Task: estimate the an estimate of Ce³⁺'s light (r2SCAN+U ΔSCF and a learned potential's force constants, scaled to measurement) result for LaYO3 (lanthanum yttrium oxide) [R3c, No. 161].
Answer: estimated photon energy of 5d → 4f emission from trivalent cerium 2.37 eV

Task: estimate the an estimate of Ce³⁺'s light (PBEsol ΔSCF and a learned potential's force constants, scaled to measurement) result for Ca2YB2N4Cl [P-3m1, No. 164].
Answer: estimated photon energy of 5d → 4f emission from trivalent cerium 2.46 eV

Q: What does an estimate of Ce³⁺'s light (PBEsol ΔSCF and a learned potential's force constants, scaled to measurement) give for Sr3Al2Si3O12 [Ia-3d, No. 230]?
A: The estimated photon energy of 5d → 4f emission from trivalent cerium is 2.35 eV.

Q: What does an estimate of Ce³⁺'s light (r2SCAN+U ΔSCF and a learned potential's force constants, scaled to measurement) give for Ba2Ca2MgSi2N6 [C2/c, No. 15]?
A: The estimated photon energy of 5d → 4f emission from trivalent cerium is 1.35 eV.

Q: What does an estimate of Ce³⁺'s light (PBEsol ΔSCF and a learned potential's force constants, scaled to measurement) give for Y14H3O14F11 [R3, No. 146] (site: Y1)?
A: The estimated photon energy of 5d → 4f emission from trivalent cerium is 2.67 eV.

Task: estimate the an estimate of Ce³⁺'s light (r2SCAN+U ΔSCF and a learned potential's force constants, scaled to measurement) result for Ca2HfO4 [Pbam].
Answer: estimated photon energy of 5d → 4f emission from trivalent cerium 2.56 eV

Task: estimate the an estimate of Ce³⁺'s light (r2SCAN+U ΔSCF and a learned potential's force constants, scaled to measurement) result for CaAl2ON2 [Cmc21, No. 36].
Answer: estimated photon energy of 5d → 4f emission from trivalent cerium 2.40 eV

Q: What does an estimate of Ce³⁺'s light (PBEsol ΔSCF and a learned potential's force constants, scaled to measurement) give for Cs2NaAcH6 [Fm-3m, No. 225] (remark: in a strongly distorted host)?
A: The estimated photon energy of 5d → 4f emission from trivalent cerium is 1.89 eV.